At the r2SCAN level, monoclinic SrHf2CoP4 in C2/m shows a crystallographic density Dx of 6.99 g/cm^3, an energy relative to the most stable decomposition products of 142 meV atom⁻¹, an atomization energy per atom of 5.15 eV/atom and a DOS at EF of 0.41 per eV per atom.
According to PBEsol+DMFT, tetragonal Zr2TiAg3 in P4/mmm has a largest lasting magnetic moment of any d shell in the paramagnetic regime of 0.607 μ_B, a max. instantaneous d moment of 1.758 μ_B and a ratio of the quasiparticle effective mass to the band mass of 1.273.
At the DD-r2SCANH level, chalcopyrite magnesium silicon diphosphide (+2% strain applied along the [110] axis) shows a calculated lowest direct band-gap energy E_dir of 2.125 eV. As measured, unstrained MgSiP2 (chalcopyrite, I-42d) has a band gap of 2.34 eV (UV-vis-NIR transmittance).
According to PBEsol, trigonal AlBN2 in P3m1 has a crystallographic density Dx of 3.327 g/cm^3, a nearest-neighbor distance averaged over all atoms of 1.641 Å, a cell parameter a of 2.851 Å, a c lattice constant of 4.665 Å and a ⟨d⟩ from the Al site to its 4 NNs of 1.823 Å.